First-principles data

We ran r²SCAN+rVV10 on NiCu (space group Pm3̄m) and found that its magnetic moment is 0.1 μB/atom. When V2CrMn (space group Fm-3m) is calculated with r2SCAN, the magnetic moment is 0.1 μB/atom. When Co3Ni (space group Pm-3m) (at 4.5 GPa) is calculated with revTPSS, the magnetic moment is 1.4 μB/atom. When MnCo₂Al (space group Fm3̄m) (-1.2% biaxial strain in the (111) plane) is calculated with AM05, the magnetic moment is 1.0 μB/atom. Experiment gives unstrained MnCo2Al (Fm-3m) a saturation moment per atom of 0.99 μB (polycrystal, 5 K, SQUID magnetometry). We ran r²SCAN+rVV10 on G-lanthanum disilicate and found that its magnetic moment is 0.0 μB/atom. When Sc₃P₂Te (space group P6₃/mmc) is calculated with r²SCAN+rVV10, the magnetic moment is 0.0 μB/atom. We ran r2SCAN on Zr4B6S (space group P-6m2) and found that its magnetic moment is 0.0 μB/atom. When La₅YN₄ (space group C2/m) is calculated with r2SCAN, the magnetic moment is 0.0 μB/atom. When Li₄Mn₃Fe(BO₃)₄ (space group P1) is calculated with r²SCAN+U, the magnetic moment is 0.0 μB/atom. We ran PBEsol+SOC on Hf₂ZrVN₄ (space group Pmmm) and found that its magnetic moment is 0.2 μB/atom. When Ti₂GeO₃ (space group C2/m) is calculated with r²SCAN+U, the magnetic moment is 0.0 μB/atom. We ran HSE06 on CaCrF₆ (space group R3̄m) (on the lattice of SrCrF6) and found that its magnetic moment is 0.2 μB/atom. When Mn₂₂GeC₆ (space group P1̄) is calculated with r2SCAN, the magnetic moment is 0.0 μB/atom. We ran r²SCAN+rVV10 on HfGeTe₃ (space group Pnma) and found that its magnetic moment is 0.0 μB/atom. We ran r²SCAN+U on Sr₄ScMoO₈ (space group P2/m) and found that its magnetic moment is 0.0 μB/atom. When RbNaNb₂Se₄ (space group P3̄m1) is calculated with r²SCAN+rVV10, the magnetic moment is 0.0 μB/atom. When CaLa12Co6 (space group Im-3) is calculated with r2SCAN, the magnetic moment is 0.0 μB/atom. We ran r²SCAN+rVV10 on Ti₂VMoTe₅ (space group P1̄) and found that its magnetic moment is 0.1 μB/atom. When Mn₃BN (space group Cmcm) is calculated with r2SCAN, the magnetic moment is 0.0 μB/atom. We ran r2SCAN on WPt₆Zn (space group P4/mmm) and found that its magnetic moment is 0.0 μB/atom. We ran PBE+U on Gd₂OS₂ (space group P2₁/c) and found that its magnetic moment is 0.0 μB/atom. When nickel (space group Fm3̄m) is calculated with PBE+D3, the magnetic moment is 0.6 μB/atom. Experimentally, it has a saturation moment per atom of 0.616 μB (extrapolated to 0 K). When C18H20CuN2O4 (space group P-1) is calculated with r²SCAN+rVV10, the magnetic moment is 0.0 μB/atom. When Ni₆AlSi (space group P4/mmm) is calculated with MS-PBEl, the magnetic moment is 0.2 μB/atom. We ran HSE06 on Cu3MnSe2S2 (space group Cmm2) and found that its magnetic moment is 0.2 μB/atom. When a film with its surfaces parallel to the (112̄0) planes of Co₂Ni₇ (about 8 Å thick ({211} on the underlying cubic axes), with Fe for the outermost Ni) is calculated with HSE06, the magnetic moment is 1.5 μB/atom. When CsCuCoS₂ (space group I4̄m2) is calculated with r2SCAN, the magnetic moment is 0.6 μB/atom. We ran r²SCAN+rVV10 on VSn2PtS8 (space group P2/m) (-3.6% uniaxial strain along [100]) and found that its magnetic moment is 0.1 μB/atom. We ran r2SCAN on Cu₂VGe (space group P4/mmm) and found that its magnetic moment is 0.0 μB/atom. We ran r2SCAN on CaFeB₄ (space group Pbam) and found that its magnetic moment is 0.0 μB/atom. We ran r²SCAN+rVV10 on TlMn₃S₆ (space group P3̄m1) and found that its magnetic moment is 1.0 μB/atom. When Zr3MoS4Se2Te2 (space group P1) is calculated with HSE06+D3(BJ), the magnetic moment is 0.2 μB/atom.